According to r2SCAN, Ag1 Cu3 Ge2 S4 Te2 (space group P1, #1) has an average volume per atom of 21.9 Å^3/atom.

According to r²SCAN+U, Mg1 O6 Rh2 Ti1 (space group R3, #146) has an average volume per atom of 10.3 Å^3/atom.

At the r2SCAN level, AgGa2ZrO6 (space group P2/m) shows an average volume per atom of 15.4 Å^3/atom.

According to PET-OMAD-S (machine-learned potential), tetragonal silver indium selenide has an average volume per atom of 27.3 Å^3/atom. When it is measured, the volume is 27.00 Å³/atom (diffraction).

According to r²SCAN+rVV10, Ag3 Br6 K1 (space group Cmmm, #65) has an average volume per atom of 29.2 Å^3/atom.

According to PBEsol, Zr8LiPdAg2 (space group I4/mmm) has an average volume per atom of 20.1 Å^3/atom.

According to r2SCAN, Al3 Ga1 Ni4 (space group P4/mmm, #123) has an average volume per atom of 11.8 Å^3/atom.

At the r2SCAN level, Cu2Se3 (space group Pmma) shows an average volume per atom of 19.9 Å^3/atom.

According to WC, NiAs-type barium oxide (space group P6₃/mmc, #194) has an average volume per atom of 20.0 Å^3/atom.

According to r²SCAN+rVV10, Pb1 Se3 Sn2 (space group P-3m1, #164) has an average volume per atom of 27.5 Å^3/atom.

According to r2SCAN, B1 Pt6 (space group C2/c, #15) has an average volume per atom of 14.4 Å^3/atom.

At the CHGNet 0.3.0 (machine-learned potential) level, Fe1 Ga1 O4 (space group I4₁md, #109) (-0.8% biaxial strain in the (001) plane) shows an average volume per atom of 10.3 Å^3/atom.

According to r2SCAN, N4 Nb1 Ni1 Ti2 (space group Cm, #8) has an average volume per atom of 10.7 Å^3/atom.

At the r2SCAN level, Au1 Mn3 Pd12 (space group P4/mmm, #123) shows an average volume per atom of 15.0 Å^3/atom.

According to r2SCAN, YRh2Zn2 (space group P4/mbm) has an average volume per atom of 16.0 Å^3/atom.

According to r2SCAN, Co3 Ti5 (space group P4/mmm, #123) (at 9 GPa) has an average volume per atom of 13.4 Å^3/atom.

At the SevenNet-0 (machine-learned potential) level, FeGe2 (space group I4/mcm) (+1.6% biaxial strain in the (110) plane) shows an average volume per atom of 14.6 Å^3/atom.

At the revTPSS level, Ga2 Y1 (space group P6/mmm, #191) shows an average volume per atom of 20.3 Å^3/atom. In experiments on it, the volume is 21.10 Å³/atom (diffraction).

At the optB88-vdW level, Cd1 Mg1 O2 (space group Pmmn, #59) shows an average volume per atom of 11.6 Å^3/atom.

According to r²SCAN+SOC, Cd1 La2 Y1 (space group P4/mmm, #123) has an average volume per atom of 31.4 Å^3/atom.

According to r²SCAN+rVV10, Cd1 I6 Pb2 (space group P-31m, #162) has an average volume per atom of 40.6 Å^3/atom.

According to PBEsol, F6 Mo1 Zn1 (space group R-3, #148) has an average volume per atom of 13.4 Å^3/atom.

According to r2SCAN, EuTiO3Cl (space group C2/m) has an average volume per atom of 15.4 Å^3/atom.

At the r2SCAN level, Th4Ir7Cu (space group R-3m) shows an average volume per atom of 18.6 Å^3/atom.

At the r2SCAN level, LiSrBi (space group Pnma) shows an average volume per atom of 29.0 Å^3/atom.

According to r2SCAN, Ca1 La2 Mg1 Ru1 (space group P4/mmm, #123) has an average volume per atom of 32.3 Å^3/atom.

According to HSE12s, Ga3 Ge2 Ni1 Sc3 (space group P-62m, #189) has an average volume per atom of 16.8 Å^3/atom.

At the GFN1-xTB (tight binding) level, Al4 As1 P2 Sb1 (space group Pmm2, #25) (at 1.5 GPa) shows an average volume per atom of 21.7 Å^3/atom.

At the r2SCAN level, Al5 Rh1 Ru1 Si1 (space group P-6m2, #187) shows an average volume per atom of 14.9 Å^3/atom.

According to PBEsol, Na2 Se4 Sn1 Zn1 (space group I-42m, #121) has an average volume per atom of 23.4 Å^3/atom.

According to PBEsol, N2 Sc1 Y1 (space group C2, #5) has an average volume per atom of 12.8 Å^3/atom.

At the r2SCAN level, Au2 I1 Sb1 (space group C2/m, #12) shows an average volume per atom of 31.2 Å^3/atom.